DFT results

## Sc$_{3}$Zr$_{2}$ (R$\bar{3}$m)
r2SCAN results
mean atomic volume: 24.1 Å³/atom

## In$_{3}$CrS$_{6}$ (R3)
r2SCAN results
mean atomic volume: 20.9 Å³/atom

## Hf$_{4}$BN$_{3}$ (Pm$\bar{3}$m)
r2SCAN results
mean atomic volume: 12.1 Å³/atom

## Ga$_{3}$NPSb (P3m1)
PBEsol results
mean atomic volume: 19.5 Å³/atom

## La$_{4}$O$_{4}$TeS (Cmmm)
PBEsol results
mean atomic volume: 20.5 Å³/atom

## CuMnO$_{2}$ (P$\bar{1}$)
PBEsol results
mean atomic volume: 11.2 Å³/atom
experiment: CuMnO2 (C2/m): volume = 11.38 Å³/atom (diffraction)

## ZrPdAuGa (F$\bar{4}$3m)
r2SCAN results
mean atomic volume: 17.3 Å³/atom

## Sr$_{2}$Hg$_{2}$As$_{3}$ (C2/m)
SevenNet-l3i5 (machine-learned potential) results
mean atomic volume: 27.4 Å³/atom

## TiTa5Ge3 (R3)
HSE06 results
mean atomic volume: 17.9 Å³/atom

## HgZn5S6 (P3m1)
r2SCAN results
mean atomic volume: 20.5 Å³/atom

## Ni$_{7}$Ag$_{2}$ (P$\bar{6}$2m)
MACE-MPA-0 (machine-learned potential) results
mean atomic volume: 12.7 Å³/atom

## Ba$_{2}$In$_{2}$B$_{3}$N$_{3}$ (P321)
r2SCAN results
mean atomic volume: 20.1 Å³/atom

## Ba3PtP (P21/c)
r2SCAN+rVV10 results
mean atomic volume: 34.3 Å³/atom

## mercuric sulfide (P4$_{2}$/mnm)
r2SCAN results
mean atomic volume: 27.5 Å³/atom
experiment: HgS (F-43m): volume = 25.05 Å³/atom (diffraction)

## K$_{3}$Na$_{2}$AuO$_{2}$Te (P$\bar{4}$m2), -1% (001) biaxial strain
LDA results
mean atomic volume: 24.5 Å³/atom

## Cr$_{0.25}$Mo$_{0.75}$ (Im$\bar{3}$m), statistically disordered mixed crystal
r2SCAN results
mean atomic volume: 15.0 Å³/atom

## NbIrCo (P63/mmc), at 8 GPa
PET-OMAD-S (machine-learned potential) results
mean atomic volume: 13.2 Å³/atom

## Pd$_{12}$AlSb$_{3}$ (P4/mmm)
r2SCAN results
mean atomic volume: 15.8 Å³/atom

## Sc$_{4}$MoAl$_{3}$ (Fmmm)
HSE06 results
mean atomic volume: 19.1 Å³/atom

## Na$_{3}$LaCl$_{6}$ (R$\bar{3}$)
PBEsol results
mean atomic volume: 28.1 Å³/atom

## WFe$_{3}$ (Pm$\bar{3}$m)
HSE06 results
remark: doubtful: the cell isn't fully relaxed
mean atomic volume: 12.3 Å³/atom

## SrIr$_{3}$Ge$_{2}$ (P6/mmm)
r2SCAN results
mean atomic volume: 17.7 Å³/atom

## AuAg$_{6}$ (R$\bar{3}$m), external pressure of 10 GPa
PET-OMat-S (machine-learned potential) results
mean atomic volume: 16.5 Å³/atom

## BaLaAl2Ge (Cmcm)
r2SCAN results
mean atomic volume: 28.4 Å³/atom

## Al3B4P5As2 (Imm2), -0.75% biaxial strain in the (010) plane
rMS-RPBEl results
mean atomic volume: 15.8 Å³/atom

## BiHf$_{5}$N$_{4}$ (C2/m)
r2SCAN results
mean atomic volume: 15.9 Å³/atom

## Y$_{2}$MgS$_{3}$ (I4/mmm)
r2SCAN results
mean atomic volume: 20.2 Å³/atom

## RbCd$_{4}$P$_{2}$As (R$\bar{3}$m)
mBEEF results
mean atomic volume: 26.3 Å³/atom

## Ti4Mn2Rh4Au2Al3Ga (Fmm2)
PET-OMat-S (machine-learned potential) results
mean atomic volume: 14.4 Å³/atom

## LiTlCd2Se4 (I-42m)
r2SCAN+rVV10 results
mean atomic volume: 27.6 Å³/atom

## Cs2NaRhF6 (Fm-3m)
LDA+U results
mean atomic volume: 15.3 Å³/atom

## ordered Cd$_{0.4}$Zn$_{0.6}$S$_{0.2}$Se$_{0.8}$ (R3m), -4.5% (11$\bar{2}$0) biaxial strain
PET-OMat-S+D3(BJ) (machine-learned potential) results
mean atomic volume: 23.2 Å³/atom